Simulation summary

Formula; Symmetry; Case; lab value; Method; Remark; Result
Sc3InYN5; R3m; -; -; r2SCAN meta-GGA; -; conduction-band effective mass 0.39 m_e
Na3WO3F3; R3; -; -; r2SCAN+D3(BJ)-ATM; -; conduction-band effective mass 2.68 m_e
HgBeTe2; Cm; -; -; r2SCAN and r2SCAN+rVV10; signs depend on the cell's orientation; "ionic contribution to the clamped EO tensor element r42 5.50 pm/V; ionic contribution to the clamped EO tensor element r11 -2.64 pm/V; ionic contribution to the clamped EO tensor element r31 1.74 pm/V; ionic contribution to the clamped EO tensor element r62 1.56 pm/V; ionic contribution to the clamped EO tensor element r23 0.14 pm/V; ionic contribution to the clamped EO tensor element r21 1.16 pm/V"
Y2MnIr4P3; P-4m2; -; -; r2SCAN meta-GGA; -; "plasma frequency 2.09 eV; r.m.s. Fermi speed 2.75 ×10⁵ m/s; bulk resistivity × electron mean free path 35.1 ×10⁻¹⁶ Ω m²; lowest free-carrier plasma energy 1.65 eV; maximum plasma frequency 2.28 eV; product of resistivity and electron mean free path along the most favourable axis 31.4 ×10⁻¹⁶ Ω m²"
AuAlSe2; Ibam; at 600 K; -; r2SCAN+rVV10; -; "κ_L ∥ a (within one 100 nm grain) 1.3 W/(m·K); κ_L ∥ b (within one 100 nm grain) 0.41 W/(m·K); intragranular κ_lat along the c axis (grain size 100 nm) 2.4 W/(m·K)"
TiNb2Ru4Al; R-3m; -; -; WC; -; N(E) within ~0.2 eV of E_F 0.428 states/eV per atom
MgMn4Sn; F-43m; -; -; DFT (PBEsol); -; min. optical phonon freq. at Γ (imag. as negative) 87.93 1/cm
MgPt2RhO6; Cmmm; -; -; r2SCAN meta-GGA; -; E_f -1.14 eV per atom
Rb2ZrSeS2; Cmcm; -; -; r2SCAN+rVV10; -; "ΔE_hull 0.0 meV atom⁻¹; E_coh per atom 4.46 eV per atom; calculated density 3.59 g/cc"
Sc3Se3S; I4132; -; -; r2SCAN meta-GGA; -; density of states at the Fermi energy 0.42 per eV per atom
ordered Mg0.5Zn0.5Pd; P4/mmm; -; -; r2SCAN meta-GGA; -; "interband contribution to ε_2 at 3 eV 7.8; interband contribution to ε_2 at 5 eV 5.7"
VGe; P213; -; -; r2SCAN meta-GGA; -; "lightness (L*) 76; a* value -2; CIELAB b* 1; CIE 1976 a,b chroma 2"
Bi2TeI; R-3m; (0001) in-plane biaxial strain of -0.8%; -; r2SCAN+D3(BJ); -; "E_strain 0.824 meV atom⁻¹; half-trace of the in-plane stress tensor (compression negative) -0.428 GPa"
Zr4NiGa; I422; -; -; r2SCAN meta-GGA; -; "interband contribution to ε_2 at 0.5 eV 144; interband contribution to ε_2 at 0.75 eV 73; interband contribution to ε_2 at 1 eV 46; interband contribution to ε_2 at 1.25 eV 39; interband contribution to ε_2 at 1.5 eV 27; interband contribution to ε_2 at 2 eV 17"
Sc7Ru2Te2; Imm2; -; -; r2SCAN meta-GGA; -; "mean atoms-in-molecules (AIM) charge on Sc 1.36 e; mean atoms-in-molecules (AIM) charge on Ru -3.15 e; mean atoms-in-molecules (AIM) charge on Te -1.63 e"
TiPt3Al2; P-3m1; -; -; r2SCAN meta-GGA; -; "bare intraband plasma frequency ħω_p 4.10 eV; minimum unscreened plasma energy over polarizations 3.21 eV; first (lowest) plasmon energy 18.77 eV; quasi-static Q_LSPR (−ε_1/ε_2) at 633 nm 0.26; solar absorptance of an opaque sample 40 %; daylight transmittance of a 10 nm film 31 %"
HfGaAl2; I4/mmm; -; -; PET-OMat-S (machine-learned potential); -; incompressibility 105 GPa
K2Na4Be2O5; P42/mnm; V_K center, growth conditions giving the lowest defect formation energy; -; r2SCAN with HSE06 band edges; further charges may be stable; "formation energy at the VBM for charge state 0 0.87 eV; formation energy at the VBM for charge state -1 2.27 eV"
TaCo2In; Fm-3m; fixed TaRu2In cell; -; HSE06 hybrid DFT; without LO-TO splitting; highest-frequency Γ mode without LO–TO splitting 189 1/cm
Zn(0001) grown on Na2S(111), fit 3; -; -; -; r2SCAN+rVV10; this method failed a lab check: work of separation; W_sep 0.454 J/m²
lead(IV) oxide; I41/amd; -; PbO2 (P42/mnm): volume = 13.88 Å³/atom (diffraction); MACE-MPA-0 (machine-learned potential); -; volume per atom 16.6 A^3/atom
ordered LaNi2In0.5Ga1.5; P-4m2; -; -; r2SCAN meta-GGA; -; calculated bandgap 0.00 eV
Mg3Al4; R-3m; -; -; r2SCAN meta-GGA; -; "interband contribution to ε_2 at 0.5 eV 58; interband contribution to ε_2 at 0.75 eV 69; interband contribution to ε_2 at 1 eV 44; interband contribution to ε_2 at 1.25 eV 64; interband contribution to ε_2 at 1.5 eV 69; interband contribution to ε_2 at 2 eV 28"
amorphous La2O3; -; Gd on La's site, mean over sites; -; r2SCAN meta-GGA; "the same calculation in HSE06 failed its lab check; a learned potential made the glass"; "E(0/+1) - E_VBM 0.08 eV; E(−1/0) - E_VBM 3.29 eV"
VClBr3; Pmn21; at p = 4 GPa; -; r2SCAN+rVV10; -; calculated bandgap 0.23 eV
AgBi2F12; P-1; -; -; r2SCAN+rVV10; -; "second-order elastic constant C11 34.4 GPa; second-order elastic constant C12 11.1 GPa; second-order elastic constant C13 16.7 GPa; second-order elastic constant C22 50.2 GPa; second-order elastic constant C23 20.2 GPa; second-order elastic constant C33 42.4 GPa"
V3WMo; C2/m; -; -; r2SCAN meta-GGA; -; "reflectance (λ = 450 nm) 56 %; reflectance (λ = 550 nm) 58 %; reflectance (λ = 633 nm) 59 %; reflectance (λ = 650 nm) 60 %"
Ca2Sn3Bi3; P-62m; -; -; r2SCAN+rVV10; -; "absorption cross section per particle volume (C_abs/V) for a small sphere immersed in water, 400 to 700 nm 7.9 μm²/μm³; absorption cross section per particle volume (C_abs/V) for a small sphere immersed in water, 700 to 1350 nm 3.0 μm²/μm³"
La3Ru2Cu; P4/mmm; -; -; r2SCAN meta-GGA; -; "shear modulus G 18.9 GPa; Young's modulus of elasticity 52.4 GPa; ν 0.38; calculated density 8.20 g/cc; K 75.8 GPa; universal anisotropy index (5G_V/G_R + K_V/K_R − 6) 2.4"
Mo5Al; Cmmm; on the lattice of Ta5Al; -; DFT (PBEsol); -; calculated bandgap 0.00 eV
BaAg; Cmcm; -; -; r2SCAN meta-GGA; -; "lightness (L*) 76; a* value 1; CIELAB b* 6; CIE 1976 a,b chroma 6"
Ca2Au4SnGe3; P-4m2; 119Sn Mössbauer spectrum; -; r2SCAN meta-GGA; -; "isomeric shift of Sn referred to CaSnO3 or SnO2 2.09 mm/s; ΔE_Q(Sn) 0.78 mm/s; principal EFG component V_zz at the Sn site -9.44 ×10²¹ V/m²; asymmetry parameter η of the Sn EFG tensor 0.00"